We ran r2SCAN+rVV10 on Cs2AgErCl6 (space group Fm-3m) and found that its band centre from the valence band top (filled shells, Cl 3p) is -2.28 eV.
When La4YIn5 (space group P4/mmm, #123) is calculated with r²SCAN, the nearest neighbours (Y–In) is 3.25 Å and the nearest neighbours (La–In) is 3.42 Å.
When a CsCl-type TbZn(110)/rock-salt magnesium oxide (100) junction is calculated with r2SCAN+rVV10 (remark: this method failed a lab check: work of separation), the work of separation is 0.845 J/m².
When BaSb2O6 (space group P4/mmm, #123) (-2% biaxial strain in the (001) plane) is calculated with r²SCAN, the lattice constant a is 3.869 Å, the lattice constant c is 8.197 Å, the density is 6.455 g/cm³, the mean distance to the nearest neighbour is 2.046 Å, the shortest distance from Sb to its first shell of neighbours is 1.891 Å and the longest distance from Sb to its first shell of neighbours is 2.207 Å.
When HfPt2Se5Te (space group Cm, #8) is calculated with r2SCAN+SOC, the hole mass (harmonic mean over directions) is 0.589 m_e.
When KNbO3 (space group Amm2) (+1.2% biaxial strain in the (001) plane) is calculated with HSE06+BSE, the binding energy of the lowest direct exciton is 0.454 eV, the energy of the lowest bright exciton is 3.837 eV and the refractive index at 589 nm with excitons is 2.363. Experiment gives unstrained KNbO3 (Amm2) a refractive index of 2.2 (single crystal, at 633 nm).
When SbF3 (space group Ama2) (at 1 GPa) is calculated with PET-OMAD-S+D3(BJ) (machine-learned potential), the volume is 14.5 Å³/atom. Experiment gives SbF3 (Ama2) at ambient pressure a volume of 16.76 Å³/atom (diffraction).
When MgAgCl3 (space group R-3) (+1.5% biaxial strain in the (0001) plane) is calculated with HSE06, the computed smallest direct gap is 4.664 eV.
When Cs5RbI6 (space group C2/m, #12) is calculated with r2SCAN+rVV10, the elastic constant (C44) is 9.9 GPa, the elastic constant (C55) is 9.9 GPa, the elastic constant (C66) is 5.9 GPa, the elastic constant (C15) is -5.7 GPa, the elastic constant (C25) is 5.7 GPa and the elastic constant (C35) is 0.0 GPa.
When n-type carriers in La2Ti2O7 (space group Cmc21, #36) is calculated with r2SCAN with spin–orbit coupling, the Seebeck coefficient at 600 K (doping 1e+18 per cm³) is -696 μV/K, the Seebeck coefficient at 600 K (doping 1e+19 per cm³) is -498 μV/K, the Seebeck coefficient at 600 K (doping 1e+20 per cm³) is -304 μV/K and the Seebeck coefficient at 600 K (doping 1e+21 per cm³) is -135 μV/K.
When KFe(SeO4)2 (space group R-3, #148) is calculated with r2SCAN+U, the volume is 14.6 Å³/atom.
We ran r2SCAN+rVV10 on (HPOCl3)(AsF6) (space group Pnma, #62) and found that its formation energy is -1.85 eV/atom.
When Mg2Ni3Sn (space group R-3m, #166) is calculated with r²SCAN, the width of hyperbolic range is 0.00 eV and the mean interband ε2 from 800 to 2500 nm is 47.
When a neutral Pt vacancy (next to 3 Se and 3 Te) in Hf2Pt2Se5Te3 (space group Pm) (24-atom cell, from the pure elements) is calculated with r2SCAN+D3(BJ)+SOC (remark: doubtful: it includes the strain energy of another functional's geometry), the formation energy is 2.24 eV.
When a Te_{i} center in Cd3ZnTe4 (space group P-43m, #215) is calculated with HSE06, the transition level above valence band (+1/0) is 0.35 eV and the transition level below conduction band (+1/0) is 1.36 eV.
When Mn2HfTe4 (space group C2/m, #12) is calculated with r2SCAN+rVV10, the rms displacement along one axis at 0 K (Mn) is 0.054 Å, the rms displacement along one axis at 0 K (Hf) is 0.035 Å and the rms displacement along one axis at 0 K (Te) is 0.039 Å.